Calculated properties

YAB (Al3B4O12Y) [R32, No. 155] by vdW-DF-cx -> Poisson coefficient ν in the isotropic approximation 0.291, elastic modulus C11 414 GPa, elastic modulus C13 96.0 GPa; vs lab value: C11 = 404.7 GPa (295 K, ultrasonic pulse-echo), C13 = 97.5 GPa (295 K, ultrasonic pulse-echo)